Simulation summary

- NiB (Pnma): MACE-MPA-0 (machine-learned potential) volume 7.9 Å³/atom; vs lab value: NiB (Cmcm): volume = 8.02 Å³/atom (diffraction)
- GeLi2RaSe4 (I-42m, no. 121), under biaxial strain of -1.6% in the (001) plane: r2SCAN volume 26.6 Å³/atom
- InPd7 (I4/mmm, no. 139), [001] axis strained uniaxially by -3%: PBEsol volume 15.0 Å³/atom
- Mn4CoIr7Al4 (P-43m): PBEsol volume 13.2 Å³/atom
- AlCuRhZr (F-43m, no. 216): r2SCAN volume 15.4 Å³/atom
- Al2CaGe2 (P4/nmm, no. 129): PBEsol volume 20.8 Å³/atom; vs lab value: Al2CaGe2 (P-3m1): volume = 21.68 Å³/atom (293 K, diffraction)
- Sn2OS3 (C2/m): r2SCAN+rVV10 volume 19.8 Å³/atom
- B4MnVW (Imm2, no. 44): r2SCAN volume 8.8 Å³/atom
- ordered PbS0.25Te0.75 (P4/mmm, no. 123), [001] axis strained uniaxially by +1%: PET-OMat-S (machine-learned potential) volume 33.7 Å³/atom
- Ni3Pt3Ga2 (Pmmm): r2SCAN volume 13.2 Å³/atom
- Cu2FePt (P4/mmm, no. 123): r2SCAN volume 12.8 Å³/atom
- KS3V (P2_1/m, no. 11): r2SCAN+rVV10 volume 24.0 Å³/atom
- NiO5Sr4 (C2/m, no. 12): r2SCAN+U volume 15.4 Å³/atom
- C10H10F2O6 (P-1, no. 2): r2SCAN+rVV10 volume 9.1 Å³/atom
- B2Pd5 (C2/c, no. 15): r2SCAN volume 12.4 Å³/atom; vs lab value: volume = 12.26 Å³/atom (diffraction)
- ClPo (C2/m, no. 12): HSE06+D3(BJ) volume 29.1 Å³/atom